At the r2SCAN level, BN (F-43m) (+1% biaxial strain in the (111) plane) shows a V/N of 6.0 Å³ per atom. As measured, unstrained BN (F-43m) has a volume of 5.91 Å³/atom (diffraction).

According to r2SCAN, tetragonal Sc2Ni3PtSi4 (P-4m2) has a volumetric mass density of 6.72 g/cm³.

At the r2SCAN level, cubic Ba2MgSeO6 (Fm-3m) shows an energy above the convex hull of 36 meV/atom, a cohesive energy of the solid of 4.77 eV/atom and a volumetric mass density of 6.22 g/cm³.

At the r2SCAN+SOC level, orthorhombic Nb6VAl (Cmmm) shows an anisotropy constant K of 0.15 MJ/m³, an anisotropy energy E_ani of 0.13 meV per magnetic atom and a spin magnetization μ₀M of 0.11 T.

According to HSE06, Mg2Zn2S3Se (Pm) (+1.6% uniaxial strain along [010]) has a theoretical minimum direct band gap of 3.428 eV.

At the r2SCAN+SOC level, hexagonal YbCuSb (P6_3/mmc) (remark: The undoped crystal's own electrons and holes change the coefficient by 10 μV/K or more up to 10²¹ per cm³ at 300 K, up to 10²¹ at 600 K and up to 10²¹ at 900 K, and the second set's often at heavier doping and lower temperature too. Those values, of which some even have their sign reversed, hang on the overlap, and on giving electrons and holes the same relaxation time. r2SCAN can close a real gap) shows an intrinsic carrier concentration at 300 K of 1.1e+21 cm⁻³, an intrinsic carrier concentration at 600 K of 2e+21 cm⁻³ and an intrinsic carrier concentration at 900 K of 3.3e+21 cm⁻³.

At the r2SCAN level, the (01-15) surface plane of rhombohedral Co3Al4 (R-3m) shows a workfunction of 4.48 eV.

According to r2SCAN with HSE06 band edges, a Pb vacancy (VPb) in pre-perovskite lead(II) titanate (I4/m) (Δμ at the growth limit of lowest defect ΔHf) (remark: further charges may be stable) has an energy of formation for net charge +1 with the electron chemical potential at the VBM of 2.37 eV, an energy of formation for net charge 0 with the electron chemical potential at the VBM of 3.23 eV and an energy of formation for net charge -2 with the electron chemical potential at the VBM of 4.84 eV.

According to r2SCAN, rhombohedral SrPd2Sn (R-3m) has an ε2 at 3 eV excluding the intraband (Drude) term of 5.2 and an ε2 at 5 eV excluding the intraband (Drude) term of 4.9.

According to PBEsol, orthorhombic Ta2NbAl9 (Fmmm) has a lowest zone-centre optic mode frequency (negative when imaginary) of 107.3 cm⁻¹.

At the r2SCAN+rVV10 level, LiHgNpCl6 (P312) shows a V/N of 25.1 Å³ per atom.

At the r2SCAN level, the (023) surface of MgV2O5 (Cmcm) shows an adsorption energy of CO calculated with this run's functional of -0.88 eV.

At the r2SCAN level, rutile magnesium difluoride shows a Fröhlich effective mass for holes of 3.2 m0 and a Fröhlich-model mass m* of conduction electrons of 0.54 m0.

According to r2SCAN with HSE06 band edges, an InBi contact on β-Ga2O3(100) (remark: this method failed its lab check) has a p-type Schottky barrier height of 3.45 eV.

At the r2SCAN level, orthorhombic MgTi5Rh6 (Immm) shows an unscreened Drude ħω_p of 3.54 eV, a lowest bare plasma energy over all polarisations of 2.93 eV, a lowest plasmon frequency of 10.62 eV, a solar energy absorption of an opaque layer of 45 %, a luminous transmittance of a 10 nm thick film of 27 % and a hyperbolic bandwidth of 0.00 eV.

According to r2SCAN+rVV10, MoP(10-10) (P-6m2) grown on NiSi(001) (Pnma), coincidence cell 2 has a work of separation W_sep of 2.70 J/m^2, a shortest interatomic distance across the interface of 2.22 Å and a work function difference (film minus the substrate) of 0.876 eV.

According to HSE06, a S vacancy (VS) in rhombohedral KNdS2 (R-3m) (remark: further charges may be stable; 4f levels left out) has a transition level ε(+2/+1) measured from the VBM of 2.10 eV, a transition level ε(+2/+1) measured down from the CBM of 1.03 eV, a transition level ε(+1/0) measured from the VBM of 2.98 eV and a donor ionization energy (+1/0) of 0.15 eV.

According to r2SCAN+rVV10, Tl3ThNp2Te6 (C2/m) has an E_form of -1.00 eV/atom.

According to r2SCAN, tetragonal BaCu2V2O8 (I-42d) has an energy above the convex hull of 1 meV/atom, a cohesive energy of the solid of 5.44 eV/atom and a volumetric mass density of 4.93 g/cm³.

According to r2SCAN, YbNiAl2 (Cmcm) has an incompressibility of 79 GPa.

According to r2SCAN, Ca3Si9B36C (R3m) has a root-mean-square displacement of Ca along one axis at 0 K of 0.047 Å, a root-mean-square displacement of Si along one axis at 0 K of 0.043 Å, a root-mean-square displacement of B along one axis at 0 K of 0.051 Å and a root-mean-square displacement of C along one axis at 0 K of 0.046 Å.

According to PBEsol+SOC, famatinite (Cu3SbS4) has an unscreened plasma frequency of 1.8 eV, a square root of the mean-square Fermi velocity of 0.32 ×10⁶ m/s, a logarithmic moment ωln of the Eliashberg function of 15 meV, an α²F(ω)/ω-weighted RMS phonon energy of 22 meV, a λ⟨ω²⟩ of 120 meV² and an energy below which phonons contribute 50% of the EPC constant λ of 12 meV.

At the r2SCAN+rVV10 level, Na(110) on top of B-ended TiB2(0001) shows a work of separation W_sep of 2.38 J/m^2, a work of adhesion Wad (at most 2γ_metal) of 0.53 J/m^2, a contact angle θ of 0 deg and an equilibrium interfacial distance d0 of 2.07 Å.

At the r2SCAN level, orthorhombic gallium(III) molybdate (Pbcn) shows a 4s orbital population per Ga atom (occupied states) of 0.4, a mean energy of the filled gallium 4s states measured from the valence band edge of -6.21 eV, a 4p orbital population per Ga atom (occupied states) of 0.7, a mean energy of the filled gallium 4p states measured from the valence band edge of -4.20 eV, a 4d orbital population per Mo atom (occupied states) of 3.4 and a mean energy of the filled molybdenum 4d states measured from the valence band edge of -3.58 eV.